Compound & Symmetry & System & Method & Result & measured \\
\hline
tetragonal Al₂PAs & P4̄m2 & +1.5% biaxial strain parallel to (001) & PET-MAD-S 1.6 (machine-learned potential) & strain energy 3.380 meV per atom; average in-plane stress (σ_xx + σ_yy)/2 (tensile > 0) 1.640 GPa & - \\
Cd3AsI3 & Pm & - & HSE06 & calculated bandgap energy 1.79 eV & - \\
C54 TiSi₂ & Fddd & -2% biaxial strain parallel to (001) & PBEsol & cell parameter a 4.667 Å; lattice constant b 8.018 Å; lattice parameter c 8.539 Å; density ρ 4.326 g/cm3; mean NN distance 2.517 Å; minimum first-shell coordination distance d_min of Si 2.510 Å & TiSi2 (Fddd): a = 4.8, b = 8.27, c = 8.55 Å (quoted from Rosenkranz and Frommeyer, on the paper's own axes); unstrained TiSi2 (Fddd): density = 4.12 g/cm³ (X-ray density) \\
orthorhombic Ru₂As & Pnma & compare: mixture & LDA & volume V calculated within the local density approximation (LDA) 13.43 Å^3/atom; E_f (LDA) -0.082 eV/atom & - \\
tetragonal CuAlSi₂As₄ & I4̄ & - & r2SCAN & electron DOS mass 0.70 m_e; electron effective mass in the lightest direction 0.32 m_e; m*_e along the heaviest axis 0.52 m_e; splitting between the lowest and next conduction bands at the conduction band minimum 0.35 eV; hole density-of-states effective mass 0.64 m_e; effective hole mass m_h* along the direction of smallest mass 0.38 m_e & - \\
orthorhombic HfGeTe₄ & Cmc2₁ & - & r²SCAN+D4 & vacuum potential step across an isolated monolayer 0.00 eV & - \\
Cu3Te2Se & Cmcm & - & r²SCAN+rVV10 & smallest principal plasma frequency ħω_p 1.23 eV; fraction of incident solar radiation absorbed by a flat surface 47 %; Q_LSP (−ε′/ε″) at 633 nm 1.29; spectral reflectance at 633 nm 63 % & - \\
CsCl-type HoCd & - & - & r2SCAN & formation enthalpy -0.39 eV/atom & - \\
monoclinic CsAg₃S₂ & C2/m & - & r²SCAN+rVV10 & average volume per atom 23.7 Å^3/atom & volume = 24.09 Å³/atom (diffraction) \\
tetragonal Ni₂MnF₆ & P4̄2₁m & - & r²SCAN+U & formation enthalpy -2.52 eV/atom & - \\
cubic Li₃AuO & Pm3̄m & - & r2SCAN & calculated smallest valence-to-conduction band gap at the same k-point 1.288 eV & - \\
TaW2ReOs4B2 & P4/mbm & - & PBE & average volume per atom 13.5 Å^3/atom & - \\
D022 TaGa₃ & - & - & r2SCAN & average volume per atom 15.6 Å^3/atom & volume = 16.05 Å³/atom (diffraction) \\
rutile SnO2 & P42/mnm & +1.5% biaxial strain in the (001) plane & rigid-ion Morse (force field) & strain energy 6.708 meV per atom; average in-plane stress (σ_xx + σ_yy)/2 (tensile > 0) 5.828 GPa & - \\
orthorhombic LiCaAl & Pnma & - & r2SCAN & density ρ 1.79 g/cm3; energy above the convex hull of competing phases 20 meV per atom; crystal binding energy relative to isolated atoms 2.60 eV/atom; DOS(E_F) 0.28 per eV per atom & - \\
monoclinic TiAs₂SeS₄ & C2 & - & HSE06 & calculated minimum direct energy gap 0.71 eV & - \\
K4ICl3 & Pm-3m & - & PET-OMAD-S (machine-learned potential) & average volume per atom 34.3 Å^3/atom & - \\
hexagonal HoMgIn & P6̄2m & - & r2SCAN & formation enthalpy -0.50 eV/atom & - \\
Ge & P43212 & neutral F interstitial, 24-atom cell & PBE & maximum displacement of a host atom from its unrelaxed position 0.744 Å & - \\
orthorhombic TiAl₃ & Cmmm & - & PET-OMAD-S (machine-learned potential) & average volume per atom 15.8 Å^3/atom & - \\
rhombohedral PbBi₂Se₄ & R3̄m & - & HSE06 & calculated minimum direct energy gap 0.90 eV & band gap = 0.32 eV \\
cubic CaAuSb & F4̄3m & temperature: 300, doping: 20 & a constant relaxation time in r²SCAN with spin-orbit coupling & Seebeck coefficient at 300 K and an electron concentration of 10²⁰ cm⁻³ in the constant relaxation time approximation -218 uV/K; S (p-type, 10²⁰ cm⁻³, 300 K, constant τ) 34 uV/K & - \\
trigonal LuYO₃ & P3m1 & keeping the LaYO₃ lattice & LDA & total (electronic + ionic) dielectric constant 54.2 & - \\
AlSb & - & keeping the GaSb lattice & r²SCAN+D3(BJ) & calculated bandgap energy 1.43 eV & unstrained AlSb (zincblende, F-43m): band gap = 1.62 eV \\
hexagonal LuThTaO₆ & P6̄ & - & r2SCAN & net spin moment 0.00 μB per atom & - \\
rhombohedral BaSi₂ & R3̄m & - & r²SCAN+rVV10 & density ρ 3.85 g/cm3; energy above the convex hull of competing phases 234 meV per atom; crystal binding energy relative to isolated atoms 4.19 eV/atom; DOS(E_F) 0.42 per eV per atom & BaSi2 (orthorhombic BaSi2 type, Pnma): density = 3.68 g/cm³ \\
galena (PbS) & - & starting from the Pmmn structure & PET-OMAD-S (machine-learned potential) & Poisson's ratio (Voigt–Reuss–Hill average) 0.295; longitudinal wave speed c_L in a polycrystal 3.351 km/s; aggregate shear-wave velocity V_S 1.808 km/s; Debye temperature (elastic) 203.5 K & Poisson's ratio = 0.27 (polycrystal), longitudinal speed of sound = 4080 m/s (cubic, 298 K), transverse speed of sound = 2.049 km/s (295 K, Voigt-Reuss-Hill average of measured elastic constants), Debye temperature = 227 K (cubic, single crystal) \\
antifluorite K₂Te & - & - & GW (G₀W₀@PBE) & calculated smallest valence-to-conduction band gap at the same k-point 3.773 eV & - \\
chalcopyrite AgAlSe₂ & I4̄2d & - & HSE06 & average volume per atom 24.8 Å^3/atom & volume = 23.83 Å³/atom (diffraction) \\
tetragonal La₂CoO₂S₂ & P4₂/nmc & - & r2SCAN & density ρ 5.45 g/cm3; energy above the convex hull of competing phases 62 meV per atom; crystal binding energy relative to isolated atoms 6.01 eV/atom & - \\
tetragonal BaPtF₄ & I4/mcm & - & DD-r²SCANH with spin-orbit coupling & calculated bandgap energy 6.61 eV & - \\
tetragonal CoAlBO₄ & I4̄ & double counting: following, kelvin: 600 & PBEsol+DMFT at 600 K & spectral weight on magnetic ions normalised to the total at the poorer edge of the DMFT energy gap, assigned 0 if there is no gap or a broad band sets it 90 %; DMFT average long-lived local moment per Co atom 2.9 μB & - \\